First-principles data

Hf5Sb3 [#140]
functional: r2SCAN meta-GGA
volume per atom: 21 Å3/atom

TiTaMn4 [#216]
functional: r2SCAN meta-GGA
remark: doubtful
volume per atom: 13 Å3/atom

NaHgSbS4 [#82]
functional: r2SCAN+SOC
volume per atom: 29 Å3/atom

Sr3TaF11 [Fmmm]
functional: r2SCAN+rVV10
volume per atom: 14 Å3/atom

Rb2MoS3 [#2]
functional: r2SCAN+rVV10
volume per atom: 30 Å3/atom

ZrTa3Al2 [#42]
functional: DFT (PBEsol)
volume per atom: 18 Å3/atom

CeEuCu4Si4 [#123]
functional: r2SCAN meta-GGA
volume per atom: 16 Å3/atom

barium zirconate [#140]
functional: PET-OMat-S (machine-learned potential)
remark: doubtful
volume per atom: 15 Å3/atom
measured: BaZrO3 (Pm-3m): volume = 14.73 Å³/atom (diffraction)

Li2TlPO4 [I-42m], -1.5% uniaxial strain along [100]
functional: LDA+SOC
volume per atom: 12 Å3/atom

Ga3NP2 [I-4m2], -1% uniaxial strain along [001]
functional: DFT (PBEsol)
volume per atom: 17 Å3/atom

MgAg2SiTe4 [#82]
functional: WC
volume per atom: 31 Å3/atom

Sr8Cu4Mn6O15S4 [#12]
functional: r2SCAN meta-GGA
volume per atom: 14 Å3/atom

ordered Sc0.5Ga0.5N [#10], biaxial ε∥ = +1.2%, (100) plane
functional: r2SCAN meta-GGA
volume per atom: 11 Å3/atom

CaAg3Si2 [Cmmm]
functional: r2SCAN meta-GGA
volume per atom: 19 Å3/atom

Lu2MgTe4 [Fd-3m]
functional: r2SCAN0
volume per atom: 34 Å3/atom

CsNb10P5S10 [#38]
functional: r2SCAN+rVV10
volume per atom: 23 Å3/atom

LaCu2Ag2 [#139]
functional: r2SCAN meta-GGA
volume per atom: 19 Å3/atom

SbSeS5 [#1]
functional: r2SCAN+rVV10
volume per atom: 28 Å3/atom

Sr3Ca3GeO8 [C2/m]
functional: r2SCAN meta-GGA
volume per atom: 15 Å3/atom

Cr2ReC [#166], without spin polarization
functional: r2SCAN meta-GGA
volume per atom: 11 Å3/atom

Sc4RuPd2Zn [R-3m]
functional: DFT (PBEsol)
volume per atom: 17 Å3/atom

TaCoNiAl5 [#25]
functional: EAM (force field)
remark: doubtful: it relaxed to a cell whose proportions differ from the given one's by over 8%
volume per atom: 15 Å3/atom

W2CoNi4Cu [#123]
functional: SevenNet-0 (machine-learned potential)
volume per atom: 12 Å3/atom

ordered Sr1.5Ca0.5SO [#65]
functional: AM05
volume per atom: 22 Å3/atom